First-principles data

| Crystal | Symmetry | System | Theory | Remark | Result | measured |
|---|---|---|---|---|---|---|
| Sr-Ga-Al compound SrGa₃Al₄ | P4/mmm | - | PET-OMat-S (machine-learned potential) | - | E_f -0.2 eV per atom | - |
| Sr3CaO4 | Cmmm | carriers: electrons | PBEsol, with the gap widened to HSE06's | - | optical dielectric constant ε∞ with the gap opened to match HSE06 3.4; static dielectric constant ε0 with a scissor correction to the HSE06 gap 23.2 | - |
| Y4ZrSi3 | P-31m | - | r²SCAN | - | signed spin polarisation of the current (majority +, minority −) 1 %; ωp,min over all directions 1.82 eV; intraband plasma frequency maximised over crystal directions 2.21 eV; resistivity × mean free path (ρλ) 34.4 10⁻¹⁶ Ω m²; product of bulk resistivity and mean free path along the most favourable axis 30.9 10⁻¹⁶ Ω m²; resistivity scaling figure of merit ρ0 × λ (worst axis) 44.6 10⁻¹⁶ Ω m² | - |
| barium gadolinium iron oxide Ba₃GdFe₂O₉ | P3m1 | - | HSE | - | maximum magnitude of the atomic-sphere moment μ(Gd) 6.83 μB; maximum magnitude of the atomic-sphere moment μ(Fe) 3.86 μB; maximum magnitude of the atomic-sphere moment μ(O) 0.12 μB | - |
| IGZO (InGaZnO₄) | P2/m | v_Ga-N_O, alloy in an ordered configuration | r²SCAN | the host may rearrange around N_O–v_Ga(+2); the host may rearrange around N_O(+2); the host may rearrange around v_Ga(0); v_Ga can rearrange into a lower defect | complex binding energy for N_O⁺² + v_Ga⁰ ⇌ (N_O–v_Ga)⁺² (energy cost of separating the pair) 5.98 eV | - |
| In2S3 | R-3c | Sn on In's site | r²SCAN with HSE06 band edges | - | transition level ε(+1/0) measured from the VBM 1.39 eV; transition level ε(+1/0) measured down from the CBM 0.00 eV | - |
| Rb3V5O14 | P31m | at 300 K | r²SCAN | - | a-axis κph within one 100 nm crystallite 1.3 W/mK; lattice thermal conductivity along the b axis within a single 100 nm grain 1.3 W/mK; c-axis lattice thermal conductivity of a single 100 nm grain 0.43 W/mK | - |
| melt-quenched amorphous 50B₂O₃·32Y₂O₃·18Al₂O₃ | - | - | r²SCAN+rVV10 | a learned potential made the glass | harmonic specific heat at 500 K 0.786 J g⁻¹ K⁻¹; harmonic specific heat at 600 K 0.834 J g⁻¹ K⁻¹ | - |
| lead manganese protactinium oxide PbMnPaO₆ | C2 | - | r²SCAN shifted to the HSE06 gap | - | direct absorption edge (α = 1 μm⁻¹) 3.05 eV; theoretical E_onset − Eg 0.27 eV; direct absorption edge (α = 10 μm⁻¹) 4.31 eV; direct contribution to the absorption coefficient at 589 nm 0.00 per μm; photovoltaic efficiency limit of a 0.5 μm film from direct optical transitions 3.2 % | - |
| C16H14Cl2Cu2N2O2 | P21/c | - | r²SCAN+rVV10 | - | Cu quadrupolar coupling constant CQ (absolute value) 31.2 MHz; Cu NQR frequency ν_NQR (highest line) 15.7 MHz; Vzz(O) -17.7 ×10²¹ V/m²; asymmetry parameter of the electric field gradient at O 0.17; O quadrupolar coupling constant CQ (absolute value) 10.9 MHz; O NQR frequency ν_NQR (highest line) 3.26 MHz | - |
| rubidium dysprosium oxide RbDyO₂ | R3̄m | - | r²SCAN | - | atomic volume 17 A^3/atom | volume = 16.96 Å³/atom (diffraction) |
| Mo-Ru-Al compound MoRu₆Al₅ | Immm | - | r²SCAN | - | atomic volume 14 A^3/atom | - |